Calculated properties

orthorhombic Rb2LiVO4 (rubidium lithium vanadium oxide) (Cmc2_1) by r2SCAN shifted to the HSE06 gap => real part of the refractive index for E ∥ a at 589 nm 1.77, refractive index nb at 589 nm 1.76, real part of the refractive index for E ∥ c at 589 nm 1.78
NH4V(HPO3)2 (Cmc21) by r2SCAN+U+rVV10 shifted to the HSE06 gap => real part of the refractive index for E ∥ a at 589 nm 1.73, refractive index nb at 589 nm 1.68, real part of the refractive index for E ∥ c at 589 nm 1.64
rhombohedral MgTi4S8 (magnesium titanium sulfide) (R-3m) by r2SCAN => mean Bader basin volume V_Bader of Mg 5.3 Å^3, mean Bader basin volume V_Bader of Ti 9.1 Å^3, mean Bader basin volume V_Bader of S 25.5 Å^3
tetragonal C12H12Ag2CoN8 (P-42_1c) by r2SCAN+rVV10 => N c-axis RMS displacement at 298 K 0.145 Å, rms displacement of N perpendicular to c at 298 K 0.138 Å, H c-axis RMS displacement at 298 K 0.223 Å, rms displacement of H perpendicular to c at 298 K 0.211 Å
HgTe (F-43m), +1.5% biaxial strain in the (110) plane, other dimensions held by r2SCAN+D3(BJ)+SOC => energy difference ΔE with respect to the unstrained lattice 4.600 meV per atom, average in-plane stress (σxx + σyy)/2 (tensile > 0) 1.377 GPa
monoclinic YAl7N8 (yttrium aluminum nitride) (Cm), Si replacing Al, site 4b at 0.25 0.26 0.51, in the growth that favours it most by r2SCAN with HSE06 band edges (remark: further charges may be stable) => defect formation energy at the valence band maximum (q = +1) -2.70 eV, defect formation energy at the valence band maximum (q = -1) 6.73 eV, defect formation energy at the valence band maximum (q = -2) 11.65 eV
tetragonal Ca2InGaN2 (calcium indium gallium nitride) (P4mm) by r2SCAN => Ga–N nearest-neighbor distance 1.84 Å, In–N nearest-neighbor distance 2.08 Å, Ca–N nearest-neighbor distance 2.36 Å
rhombohedral RaIrF6 (radium iridium fluoride) (R-3m) by r2SCAN => energy above the convex hull 0.0 meV per atom, E_coh per atom 4.44 eV atom⁻¹, theoretical density 7.10 g/cm3, ΔEf with SOC -2.729 eV atom⁻¹
monoclinic intermetallic ZrTiAg8 (C2/m) by HSE06 => atomic volume 17.8 Å^3/atom
tetragonal AgZn2BO4 (I-42m) by an optimally tuned hybrid (PBE-based, with a spin-orbit correction) => excess of the minimum direct energy gap over Eg as predicted by the optimally tuned hybrid 1.00 eV
orthorhombic intermetallic Au2GaAl6 (Immm) by r2SCAN => B0 103 GPa
orthorhombic CaCu2O3 (calcium copper oxide) (Cmmm) by MACE-MPA-0 (machine-learned potential) (remark: without LO-TO splitting) => highest optical phonon frequency at Γ 564 cm^-1
orthorhombic Na5CuO2(CO3) (Pmm2) by r2SCAN => energy above the convex hull 27 meV per atom, E_coh per atom 4.12 eV atom⁻¹, theoretical density 2.53 g/cm3
orthorhombic C9H7FN2O (P2_12_12_1) by r2SCAN+rVV10 => mean Bader basin volume V_Bader of C 9.7 Å^3, mean Bader basin volume V_Bader of H 5.0 Å^3, mean Bader basin volume V_Bader of O 16.7 Å^3, mean Bader basin volume V_Bader of N 12.8 Å^3, mean Bader basin volume V_Bader of F 16.9 Å^3
tetragonal intermetallic ZrTi2Pt9 (P4/mmm) by r2SCAN => B0 253 GPa
BN (F-43m), O on N's site next to O on N's site by HSE06 => M_tot (q = +2) 0 Bohr magnetons, M_tot (q = 0) 0 Bohr magnetons
NaBa2AgO4 (P4/mmm) by r2SCAN shifted to the HSE06 gap => calculated E_onset − Eg 0.71 eV, lowest photon energy with direct absorption coefficient α_dir ≥ 10 μm⁻¹ 3.59 eV, direct absorption coefficient at 589 nm 0.00 per μm, ideal solar cell efficiency η (thickness L = 0.5 μm, direct absorption) 3.7 %
trigonal Ge3Si2C (P3m1) by SCAN => D(E) averaged from about 0.4 eV below to about 0.4 eV above EF 0.113 states/eV per atom
rhombohedral NaNbF6 (sodium hexafluoroniobate) (R-3) by r2SCAN => B0 3 GPa; vs experiment: NaNbF6 (Fm-3m): bulk modulus 14.6 GPa (high-pressure powder diffraction)
monoclinic Ac2Fe2Ge2N (C2/m) by r2SCAN => Ac 6d PDOS at EF (states/eV/Ac atom) 0.27, Ac 5f PDOS at EF (states/eV/Ac atom) 0.051, Fe 3d PDOS at EF (states/eV/Fe atom) 0.29, Ge 4s PDOS at EF (states/eV/Ge atom) 0.011, Ge 4p PDOS at EF (states/eV/Ge atom) 0.12, N 2p PDOS at EF (states/eV/N atom) 0.052
orthorhombic intermetallic Cu5RuAl6 (Cmmm) by r2SCAN => D(E) averaged from about 0.4 eV below to about 0.4 eV above EF 0.235 states/eV per atom, Hill shear modulus 66.48 GPa, Young's modulus E in the Hill approximation 173.7 GPa, Poisson's ratio νH in the Hill approximation 0.307, longitudinal wave speed cL in a polycrystal 6.200 km s⁻¹, shear sound speed (polycrystalline) 3.273 km s⁻¹
monoclinic MnZrS4 (manganese zirconium sulfide) (P2/m) by r2SCAN+rVV10 shifted to the HSE06 gap => refractive index at 589 nm for light polarized at 43° to a 3.49, refractive index n for 589 nm light polarised at 42° to the c axis 3.69, refractive index nb at 589 nm 4.36
orthorhombic intermetallic SrMg4Ga2 (Cmmm) by r2SCAN => rigidity modulus 29.4 GPa, Young modulus 71.8 GPa, Poisson coefficient 0.22, theoretical density 3.24 g/cm3, bulk modulus 42.6 GPa, universal elastic anisotropy index 0.45
Ba4Bi3CuO12 (I4/mmm) by r2SCAN+U => Ba 5d PDOS at EF (states/eV/Ba atom) 0.001, Bi 6s PDOS at EF (states/eV/Bi atom) 0.074, Bi 6p PDOS at EF (states/eV/Bi atom) 0.012, Cu 3d PDOS at EF (states/eV/Cu atom) 0.27, O 2p PDOS at EF (states/eV/O atom) 0.047
orthorhombic Tl3AgH4 (thallium silver hydride) (Imm2) by EV93 (remark: doubtful) => hole effective mass (harmonic mean over directions) 0.470 m0
monoclinic GaSnF5 (gallium tin fluoride) (C2/c), hole transport by HSE06 + SOC => (PF/τ)_max (300 K) 19 ×10¹⁰ W/(m K² s), (PF/τ)_max (600 K) 26 ×10¹⁰ W/(m K² s), (PF/τ)_max (900 K) 29 ×10¹⁰ W/(m K² s)
orthorhombic NaCaPO4 (sodium calcium phosphate) (Cmcm) by r2SCAN shifted to the HSE06 gap => refractive index in the long-wavelength limit 1.60, high-frequency dielectric constant 2.56, real refractive index (589 nm) 1.61, birefringence in the long-wavelength limit 0.019, 589 nm birefringence 0.019, νd 73
Ba2Mg4Sn3Sb (P-4m2) by r2SCAN => volume-normalized absorption cross section of a small nanosphere in water (400–700 nm) 11 μm²/μm³, volume-normalized absorption cross section of a small nanosphere in water (700–1350 nm) 8.2 μm²/μm³
orthorhombic In3AsS2 (Immm) by r2SCAN => S quadrupolar coupling constant CQ (absolute value) 0.972 MHz, highest nuclear quadrupole resonance frequency of sulfur 0.558 MHz
orthorhombic MgCo2Ti9I6 (magnesium cobalt titanium iodide) (Pmm2), wavelength: 555, thickness: 200 by r2SCAN => CIE b* 2, C* 5, solar absorptance αs (flat surface) 63 %, luminous transmittance in daylight (200 nm film) 0.00 %, spectral bandwidth of optical hyperbolicity 0.00 eV, difference in reflectivity between polarization directions at a wavelength of 555 nm 4 points
tetragonal RbTl2HgBr5 (rubidium thallium mercury bromide) (I4/mcm) by r2SCAN+rVV10 => ηQ(Rb) 0.00, electric field gradient Vzz at Tl -8.70 ×10²¹ V/m²
cubic Ba3SrS (barium strontium sulfide) (Pm-3m) by r2SCAN+rVV10 => energy above the convex hull 105 meV per atom, E_coh per atom 3.24 eV atom⁻¹, theoretical density 3.46 g/cm3